Calculated properties

Ag2MgSiO4 (I-4) by HSE06 → volume 13 Å³/atom
La2MnRh3Sb4 (P-4m2) by r²SCAN → volume 22 Å³/atom
Hf2Ni2GaBi (P-4m2) by HSE06 → volume 18 Å³/atom
ordered Mg0.5Zn0.5SiAs2 (I-4) by HSE06 → volume 23 Å³/atom
post-perovskite CaPtO3 by r2SCAN+rVV10 → volume 11 Å³/atom [expt.: volume 11.40 Å³/atom (diffraction)]
Ti6C3S2 (C2/m), -2% (100) biaxial strain by PBEsol → volume 12 Å³/atom
YAuIn5 (P4/mmm) by r²SCAN → volume 24 Å³/atom
Ti2CrZn (P4/mmm) by MS-PBEl → volume 15 Å³/atom
PtGe3 (Cmce) by r²SCAN → volume 17 Å³/atom
NbNiSi (Imma) by SevenNet-0 (machine-learned potential) → volume 13 Å³/atom
Tl4CdF6 (R-3c) by r²SCAN → volume 20 Å³/atom
AlBiSe (P21/m), under uniaxial strain of +2.4% in the [010] direction by HSE06+D3(BJ) → volume 28 Å³/atom
Pd7AgGe2 (I4/mmm) by r²SCAN → volume 16 Å³/atom
AgZn2 (C2/m) by r²SCAN → volume 15 Å³/atom
pyrite-type silicon diarsenide by r²SCAN → volume 18 Å³/atom [expt.: volume 18.21 Å³/atom (diffraction)]
brownmillerite Sr2In2O5 (Ima2), -0.8% biaxial strain in the (100) plane by PBEsol → volume 15 Å³/atom [expt.: unstrained Sr2In2O5 (Ima2): volume 15.46 Å³/atom (diffraction)]
PbSiAs2 (I-42d) by HSE06+D3 → volume 23 Å³/atom
NiIn2 (I4/mcm) by PBEsol → volume 18 Å³/atom
WMoRhAg (Pmmm) by LDA → volume 15 Å³/atom
Sb6WO12 (R-3) by r²SCAN → volume 16 Å³/atom
SrPdGa (P-6m2) by BLYP → volume 26 Å³/atom
Ag3TaI2F6 (C2/m) by r²SCAN → volume 21 Å³/atom
HfSn2 (I4/mcm) by PET-OMat-S (machine-learned potential) → volume 25 Å³/atom
BaV2O5(SeO3) (Pnma) by r2SCANh → volume 14 Å³/atom [expt.: volume 14.02 Å³/atom (296 K, diffraction)]